Simulation summary

formula, space group, system, functional, remark, result, lab value
Hf5NbRu4, P4/mmm, -, r2SCAN, -, Im ε_inter at ħω = 0.5 eV 52; Im ε_inter at ħω = 0.75 eV 40; Im ε_inter at ħω = 1 eV 32; Im ε_inter at ħω = 1.25 eV 28; Im ε_inter at ħω = 1.5 eV 25; Im ε_inter at ħω = 2 eV 24, -
ZnSc3N2, "P63/mmc, #194", -, r2SCAN, -, bulk modulus B 125 GPa, -
hexagonal Mn3Ge, P63/mmc, -, r2SCAN, -, d ln M/d ln V 1.19; bulk modulus 70.4 GPa, "bulk modulus = 66 GPa (hexagonal, resonant ultrasound spectroscopy)"
Cd2Mn3O8, "C2/m, #12", -, r2SCAN+rVV10, not the ground state, largest on-site spin moment 2.685 μB, -
Fe3PdP2, "Pmc21, #26", -, r2SCAN, "metallic, and in good metals electrons carry most of the heat", B/G 2.01; longitudinal wave velocity 6.21 km s⁻¹; shear wave velocity 3.40 km s⁻¹; average sound velocity 3.79 km s⁻¹; Debye temp. 495 K; theoretical minimum κ_L 1.4 W/(m·K), -
C4H6, "C2/m, #12", -, HSE06+D3(BJ), -, calculated band gap 6.1 eV, -
ZrRuNiIn, "F-43m, #216", -, BEEF-vdW, -, electronic density of states near the Fermi level (within about 0.2 eV) 0.771 states/eV per atom; average Fermi velocity 3.473 10⁵ m/s, -
Ce2Co15Ni2, "R-3m, #166", -, r2SCAN, -, ΔH_f 0.0 eV per atom, -
TlCeAuSe3, "Cmcm, #63", -, r2SCAN+rVV10, -, V/N 27 A^3/atom, -
ScMnInBi3, "C2/m, #12", -, r2SCAN+rVV10, -, V/N 28 A^3/atom, -
Hg5TeS4, "P3m1, #156", -, r2SCAN+rVV10, -, total DOS at the Fermi energy calculated with SOC 0.05 per eV per atom, -
Li2Ta3N5, C2/m, "Nb substituting for Ta (site 2 of 3), 5.56% Nb", r2SCAN, -, electronic density of states near the Fermi level (within about 0.4 eV) 0.132 states/eV per atom, -
Pd7Se2(10-1) on a WO3(001) substrate, -, -, r2SCAN+rVV10, this method failed a lab check: work of separation, work of separation 0.690 J/m2, -
PbSn, R-3m, -, HSE06, -, electronic density of states near the Fermi level (within about 0.2 eV) 0.130 states/eV per atom, -
BaZnAs2O7, "P21/c, #14", holes, r2SCAN with spin–orbit coupling, "The holes are so heavy that they may hop rather than move in bands, which the calculation assumes", thermoelectric power at 300 K and a carrier density of 1e+18 cm⁻³ 734 μV K⁻¹; thermoelectric power at 300 K and a carrier density of 1e+19 cm⁻³ 535 μV K⁻¹; thermoelectric power at 300 K and a carrier density of 1e+20 cm⁻³ 337 μV K⁻¹; thermoelectric power at 300 K and a carrier density of 1e+21 cm⁻³ 144 μV K⁻¹, -
La3AlGe, "C2/m, #12", -, r2SCAN, -, magnitude of the Ge quadrupole coupling constant 12.8 MHz; max. NQR freq. (Ge) 2.12 MHz, -
Ba3W2O9, "R-3c, #167", n-type conduction, r2SCAN with spin–orbit coupling, "The electrons are so heavy that they may hop rather than move in bands, which the calculation assumes", (PF/τ)_max (300 K) 9.1 ×10¹⁰ W/(m K² s); (PF/τ)_max (600 K) 8.5 ×10¹⁰ W/(m K² s); (PF/τ)_max (900 K) 7.9 ×10¹⁰ W/(m K² s), -
CaPd2Sn, "Pmmn, #59", -, r2SCAN, -, G 19.7 GPa; Young modulus 52.3 GPa; Poisson's ratio ν 0.32; density 7.26 g/cm^3; bulk modulus 45.7 GPa; universal anisotropy 4.9, -
AuCu5Sn5Bi, "P1, #1", -, r2SCAN, -, electronic density of states near the Fermi level (within about 0.4 eV) 0.360 states/eV per atom, -
Cu3ZnGe, "P-1, #2", -, r2SCAN, -, Cu 3d PDOS at E_F (states/eV/Cu atom) 0.077; Zn 3d PDOS at E_F (states/eV/Zn atom) 0.007; Ge 4s PDOS at E_F (states/eV/Ge atom) 0.053; Ge 4p PDOS at E_F (states/eV/Ge atom) 0.35, -
Y3Ni3Zn, "Cmcm, #63", -, r2SCAN, -, electric field gradient V_zz at Zn 8.52 ×10²¹ V/m²; EFG asymmetry parameter η at the Zn site 0.48; magnitude of the Zn quadrupole coupling constant 25.1 MHz; max. NQR freq. (Zn) 7.23 MHz, -
C18H13BrO2S, "P21, #4", -, r2SCAN+rVV10, -, electric field gradient V_zz at S 15.9 ×10²¹ V/m²; EFG asymmetry parameter η at the S site 0.49; magnitude of the S quadrupole coupling constant 26.7 MHz; max. NQR freq. (S) 13.9 MHz; electric field gradient V_zz at Br 76.3 ×10²¹ V/m²; EFG asymmetry parameter η at the Br site 0.11, -
NiPdAgIn, "Pmmm, #47", -, optB88-vdW, -, ΔH_f -0.2 eV per atom, -
"NiSi2 on Si(111), with segregated Ga", -, -, r2SCAN with HSE06 band edges, this method failed its lab check, Φ_Bn 0.69 eV; Φ_Bp 0.43 eV, -